{"compound": "MnPd3Sb", "space_group": "P4/mmm", "method": "r²SCAN", "formation energy [eV/atom]": -0.40}
{"compound": "Co3Si", "space_group": "Cmcm", "method": "SOGGA11", "formation energy [eV/atom]": -0.26}
{"compound": "Zr2Ga", "space_group": "P63/mmc", "method": "DFT-LDA", "remark": "doubtful: it includes the strain energy of another functional's geometry", "formation energy [eV/atom]": -0.49, "measured": "Zr2Ga (I4/mcm): formation enthalpy -160 kJ/mol (by direct synthesis calorimetry)"}
{"compound": "Pd2CrTe6", "space_group": "C2/m", "method": "r2SCAN+rVV10", "formation energy [eV/atom]": -0.31}
{"compound": "Bi₄CdSe₇", "space_group": "P-3m1, no. 164", "method": "r2SCAN+rVV10", "formation energy [eV/atom]": -0.48}
{"compound": "ZnPb₂SnTe₄", "space_group": "P2/m, no. 10", "method": "optPBE-vdW", "formation energy [eV/atom]": -0.31}
{"compound": "SrP", "space_group": "P6₃/mmc, no. 194", "system": "wurtzite input cell", "method": "WC", "formation energy [eV/atom]": -0.53}
{"compound": "Ca2Pd2Ag", "space_group": "Immm", "method": "r²SCAN", "formation energy [eV/atom]": -0.61}
{"compound": "Bi₄MgS₇", "space_group": "P-3m1, no. 164", "method": "r2SCAN+rVV10", "formation energy [eV/atom]": -0.62}
{"compound": "K₄Ge(P₂S₆)₂", "space_group": "C2/c, no. 15", "method": "rVV10", "formation energy [eV/atom]": -0.69}
{"compound": "Rb₅Li₆B₁₁O₂₂", "space_group": "C2, no. 5", "method": "DFT-LDA", "formation energy [eV/atom]": -2.61}
{"compound": "Si₂TeS", "space_group": "P2₁/m, no. 11", "method": "r²SCAN", "formation energy [eV/atom]": 0.19}
{"compound": "MoFeP", "space_group": "Pnma, no. 62", "method": "r²SCAN", "formation energy [eV/atom]": -0.46}
{"compound": "CaCuF₆", "space_group": "C2/m, no. 12", "method": "r²SCAN", "formation energy [eV/atom]": -2.37}
{"compound": "RbFeSe₂", "space_group": "C2/c, no. 15", "method": "DFT-LDA", "remark": "doubtful: it includes the strain energy of another functional's geometry", "formation energy [eV/atom]": -0.66}
{"compound": "LiTlNpI₆", "space_group": "P-31c, no. 163", "method": "r2SCAN+U", "formation energy [eV/atom]": -1.10}
{"compound": "NbO₂", "space_group": "P2₁/c, no. 14", "method": "r²SCAN", "formation energy [eV/atom]": -2.75, "measured": "NbO2 (I41/a): formation enthalpy -189.7 kcal/mol (298 K)"}
{"compound": "NbF₄", "space_group": "I4/mmm, no. 139", "method": "r2SCAN+rVV10", "formation energy [eV/atom]": -3.25}
{"compound": "ZnSiSbAs", "space_group": "I2₁2₁2₁, no. 24", "method": "GGA-PBEsol", "formation energy [eV/atom]": -0.02}
{"compound": "glaserite-type K₃NaCr₂O₈", "method": "r²SCAN", "formation energy [eV/atom]": -2.14}
{"compound": "Ag₂In₄BiSbTe₄", "space_group": "C222, no. 21", "method": "HSE", "formation energy [eV/atom]": -0.31}
{"compound": "Pt₂In₃", "space_group": "P-3m1, no. 164", "method": "r2SCAN+rVV10", "formation energy [eV/atom]": -0.59}
{"compound": "Hf₅MnCo₄", "space_group": "P4/mmm, no. 123", "method": "HSE", "formation energy [eV/atom]": -0.34}
{"compound": "TiNiAl₂", "space_group": "Cmcm, no. 63", "method": "HSE", "remark": "doubtful: it includes the strain energy of another functional's geometry", "formation energy [eV/atom]": -0.56}